When hexagonal Yb7Au3 (P63mc, no. 186) is calculated with r²SCAN, the heat of formation is -0.65 eV per atom.
When V2Mn4AlAs (P4/mmm) is calculated with r²SCAN, the heat of formation is -0.26 eV per atom.
When tetragonal CsPd5AlTe2 (P4/mmm, no. 123) is calculated with r2SCAN+rVV10, the heat of formation is -0.68 eV per atom.
We ran r²SCAN on cubic lithium tetrathioantimonate (Li3SbS4) (P-43n, no. 218) and found that its heat of formation is -0.92 eV per atom.
We ran r²SCAN on orthorhombic Au3NbTe4 (Fmm2, no. 42) and found that its heat of formation is -0.23 eV per atom.
When hexagonal AlRhCu6 (P-6m2, no. 187) is calculated with GGA-PBE, the heat of formation is -0.08 eV per atom.
When rhombohedral Si2AlMo2N5 (R3m, no. 160) is calculated with GGA-PBE (remark: doubtful: it includes the strain energy of another functional's geometry), the heat of formation is -0.43 eV per atom.
When tetragonal Fe6AlSi (P4/mmm, no. 123) is calculated with r²SCAN, the heat of formation is -0.18 eV per atom.
We ran HSE on Li2TeS3 (P21/c) and found that its heat of formation is -0.75 eV per atom.
We ran r²SCAN on rhombohedral lithium nitridoborate (Li3BN2) (R-3m, no. 166) and found that its heat of formation is -0.90 eV per atom. As measured, Li3BN2 (P42/mnm) has a formation enthalpy of -534.5 kJ/mol (high-temperature oxide melt drop solution calorimetry).
When orthorhombic YNiSi (Pnma, no. 62) is calculated with r²SCAN, the heat of formation is -0.83 eV per atom.
When monoclinic RuPo2 (P21/m, no. 11) is calculated with r2SCAN+rVV10, the heat of formation is -0.04 eV per atom.
We ran r²SCAN on monoclinic NaFeS2 (P21/c, no. 14) and found that its heat of formation is -0.92 eV per atom.
When SrBi2Te4 (R-3m) is calculated with r2SCAN+rVV10, the heat of formation is -0.73 eV per atom.
When cubic HfNiGe (F-43m, no. 216) is calculated with PET-OMat-S (machine-learned potential), the heat of formation is -0.74 eV per atom.
We ran r²SCAN on tetragonal RaWO4 (I41/a, no. 88) and found that its heat of formation is -2.83 eV per atom.
When rhombohedral magnesium germanium nitride (MgGeN2) (R-3m, no. 166) is calculated with GGA-PBEsol, the heat of formation is -0.51 eV per atom.
We ran r2SCAN+D4 on trigonal sodium tetraiodoindate (NaInI4) (P3m1, no. 156) and found that its heat of formation is -0.89 eV per atom.
We ran HSE on tetragonal Ac2ZnO4 (I4/mmm, no. 139) and found that its heat of formation is -2.83 eV per atom.
When cubic Rh2As (Fm-3m, no. 225) is calculated with r²SCAN, the heat of formation is -0.53 eV per atom.
When rhombohedral Li2YCu2As2 (R-3m, no. 166) is calculated with GGA-PBEsol, the heat of formation is -0.72 eV per atom.
We ran r²SCAN on tetragonal LiIrPtAl (P4/nmm, no. 129) and found that its heat of formation is -0.83 eV per atom.
We ran GGA-PBE on monoclinic ZrTiSiGe (Pm, no. 6) and found that its heat of formation is -0.76 eV per atom.
When LiLu2Ir (Fm-3m) is calculated with r²SCAN, the heat of formation is -0.69 eV per atom.